{"formula": "Ba2LaHfO6", "sg": "C2/m", "xc": "r²SCAN", "magnetic moment [μB/atom]": 0.10}
{"formula": "orthorhombic Y4Sb3As", "sg": "Cmmm", "xc": "r²SCAN+rVV10", "DOS at EF with SOC [per eV per atom]": 0.11}
{"formula": "wurtzite zinc sulfide", "experiment": "C11 122 GPa (single crystal, ultrasonic), C12 60 GPa (single crystal, ultrasonic), C13 50.9 GPa, C33 138 GPa (single crystal, ultrasonic), C44 28 GPa (single crystal, ultrasonic)", "xc": "r²SCAN", "single-crystal elastic constant C11 [GPa]": 128, "single-crystal elastic constant C12 [GPa]": 59.1, "single-crystal elastic constant C13 [GPa]": 45.0, "single-crystal elastic constant C33 [GPa]": 152, "single-crystal elastic constant C44 [GPa]": 29.6}
{"formula": "FrHCl2", "sg": "Immm", "xc": "r²SCAN+rVV10", "H 1s orbital occupancy per atom": 0.5, "H 1s-band center vs. VBM (occupied states) [eV]": -4.39, "Cl 3p orbital occupancy per atom": 5.6, "Cl 3p-band center vs. VBM (occupied states) [eV]": -0.68}
{"formula": "LaNi2GeN", "sg": "Cmcm", "xc": "r²SCAN", "shear elastic modulus [GPa]": 73.6, "Young's modulus [GPa]": 189, "ν": 0.29, "calculated density [g cm⁻³]": 7.80, "hydrostatic bulk modulus [GPa]": 148, "universal anisotropy factor AU": 0.34}
{"formula": "monoclinic Ba3Pt2Au4", "sg": "C2/m", "xc": "r²SCAN", "shear elastic modulus [GPa]": 19.0, "Young's modulus [GPa]": 51.4, "ν": 0.36, "calculated density [g cm⁻³]": 10.7, "hydrostatic bulk modulus [GPa]": 54.8, "universal anisotropy factor AU": 0.79}
{"formula": "FeRhIr2", "sg": "I-4m2", "xc": "r²SCAN", "shear elastic modulus [GPa]": 156, "Young's modulus [GPa]": 396, "ν": 0.27, "calculated density [g cm⁻³]": 16.5, "hydrostatic bulk modulus [GPa]": 290, "universal anisotropy factor AU": 0.58}
{"formula": "hexagonal CaCdOS", "sg": "P63mc", "xc": "MACE-MPA-0 (machine-learned potential)", "lowest optical phonon frequency at Γ (imaginary shown as negative) [cm⁻¹]": 47.49}